Computed values

| Formula | Symmetry | Case | Theory | Remark | Result | lab value |
|---|---|---|---|---|---|---|
| V12IrSi3 | Pmmm | - | r2SCAN meta-GGA | - | average Bader volume of V 11.0 Å3; average Bader volume of Ir 21.8 Å3; average Bader volume of Si 17.7 Å3 | - |
| Tl3La3ZrS8 | R-3m | - | r2SCAN+rVV10 | - | computed E<sub>g</sub> (direct) 1.56 eV; bandgap calculated with spin–orbit coupling (SOC) 1.54 eV | - |
| Ag<sub>2</sub>TeS<sub>2</sub>Se | No. 9 | neutral sulfur antisite on the selenium site (SSe), calculated in a cell of 48 atoms | r2SCAN meta-GGA | - | mean outward relaxation of the nearest neighbours around the defect -0.100 Å; largest atomic shift in the host crystal 0.133 Å | - |
| perovskite GaYO<sub>3</sub> | No. 62 | substitutional magnesium on the gallium site (MgGa) | r2SCAN with HSE06 band edges | - | emission FWHM at 300 K for electron capture in charge state 0 0.65 eV | - |
| cesium sulfate | No. 62 | - | HSE06+D3 | the highest of several in any direction | zone-center LO phonon frequency 1190 cm^-1 | - |
| Pt<sub>2</sub>GeO<sub>6</sub> | No. 12 | - | r2SCAN+rVV10 | - | elastic modulus c<sub>46</sub> 66.2 GPa | - |
| IrSHSe | No. 156 | - | HSE06 hybrid DFT | - | computed energy gap 2.36 eV | - |
| Sr<sub>0.5</sub>Ba<sub>0.5</sub>MoO<sub>4</sub> | No. 88 | random alloy | HSE06 hybrid DFT | - | computed energy gap 5.41 eV | Ba0.5Sr0.5MoO4 (alloy, I41/a): band gap = 4.71 eV (nanostructure, UV-visible absorption) |
| La2Pd5Ag | I4/mmm | - | r2SCAN meta-GGA | - | hyperbolic bandwidth 0.00 eV; mean imaginary part of the interband dielectric function from 800 to 2500 nm 6.4 | - |
| NaLi2C12 | P6/mmm | spin-orbit: if heavy | r2SCAN with the coupling to phonons | - | γ (r2SCAN, with SOC correction if any) 7.40 mJ/(mol K²) | - |
| SnHgCu<sub>2</sub>TeS<sub>3</sub> | No. 8 | - | r2SCAN meta-GGA | - | rms displacement of S along the a axis at 298 K 0.107 Å; root-mean-square displacement of sulfur atoms along b at 298 K 0.111 Å; rms displacement of S along c at 298 K 0.108 Å | - |
| In<sub>3</sub>Au<sub>3</sub>Sb | No. 148 | substitutional cadmium on the indium site (CdIn), on 1 of 12 sublattice sites | vdW-DF-C09 | doubtful | DOS near E<sub>F</sub> (about ±0.4 eV) 0.348 states/eV per atom | - |
| SrBiTi2O6 | Fm-3m | - | r2SCAN meta-GGA | - | shear modulus 84 GPa; modulus of elasticity 220 GPa | - |
| Bi<sub>2</sub>Mg<sub>2</sub>Ca | No. 164 | substitutional iron on the magnesium site (FeMg) | r2SCAN+rVV10 with HSE06 band edges | - | zero-phonon line for hole capture in charge state -1 0.59 eV; Franck–Condon shift for hole capture at charge -1 0.19 eV; ⟨ħω⟩ (h⁺ capture, initial q = -1) 20 meV; lower bound on the Huang–Rhys factor S for hole capture in charge state -1 9.6; classical activation energy for non-radiative capture of a hole by the defect with charge -1 0.21 eV; luminescence peak if a centre of charge -1 captures a hole radiatively 0.40 eV | - |
| PdLaSb | No. 194 | - | r2SCAN+rVV10 | - | formation energy -1.26 eV per atom | - |
| silicon | - | He<sub>i</sub> diffusion, q = 0 | r2SCAN meta-GGA | - | migration energy for three-dimensional diffusion 0.75 eV | - |
| Y2Rh2In3 | C2/m | - | r2SCAN meta-GGA | - | shear modulus 37.2 GPa; modulus of elasticity 99.1 GPa; Poisson's ratio ν 0.33; density 8.01 g cm⁻³; hydrostatic bulk modulus 96.9 GPa; universal anisotropy index A^U 0.80 | - |
| orthorhombic calcium hydride | - | T/K = 300 | r2SCAN meta-GGA | - | a-axis phonon thermal conductivity κ<sub>ph</sub> 13 W m-1 K-1; lattice thermal conductivity along the b axis 15 W m-1 K-1; c-axis lattice thermal conductivity 13 W m-1 K-1 | - |
| Pb<sub>7</sub>SSe<sub>4</sub>Te<sub>2</sub> | No. 166 | +0.8% uniaxial strain parallel to [11-20] | GGA-PBEsol | doubtful: the gap is so narrow that the bands may be inverted | directionally averaged hole effective mass (harmonic mean) 0.105 m0 | - |
| Sn<sub>2</sub>CeBaS<sub>6</sub> | No. 26 | - | r2SCAN meta-GGA | - | magnetisation μ<sub>0M</sub> 0.044 T; DOS spin polarization at E<sub>F</sub> 76 % | - |
| YLi<sub>5</sub>O<sub>4</sub> | No. 10 | - | r2SCAN meta-GGA | - | electric field gradient (EFG) V<sub>zz</sub> at yttrium nuclei -6.40 ×10²¹ V/m²; η of the EFG at Y 0.39 | - |
| Hf<sub>3</sub>Ba<sub>4</sub>S<sub>10</sub> | No. 139 | - | r2SCAN + spin-orbit coupling | The undoped crystal's own electrons and holes change the coefficient by 10 μV/K or more up to 10¹⁹ per cm³ at 900 K, and the second set's often at heavier doping and lower temperature too. Those values hang on the gap, and on giving electrons and holes the same relaxation time. r2SCAN usually makes a gap too narrow. HSE06 gives these bands a gap of 1.43 eV | intrinsic Seebeck coefficient at 600 K -632 μV/K; intrinsic Seebeck coefficient at 900 K -423 μV/K | - |
| beta-beryllium oxide | - | (110)-plane biaxial strain: -1% | PBEsol on HSE06 bands + spin-orbit coupling | - | directionally averaged electron mobility at 300 K 434.6 cm²/Vs; mean μ<sub>e</sub> in the strained plane at 300 K 445.9 cm²/Vs; electron mobility μ<sub>⊥</sub> (perpendicular to the strained plane, T = 300 K) 412.0 cm²/Vs | - |
| Th<sub>4</sub>Sm<sub>2</sub>LaN<sub>7</sub> | No. 1 | - | r2SCAN meta-GGA | - | shear modulus 90 GPa; modulus of elasticity 229 GPa | - |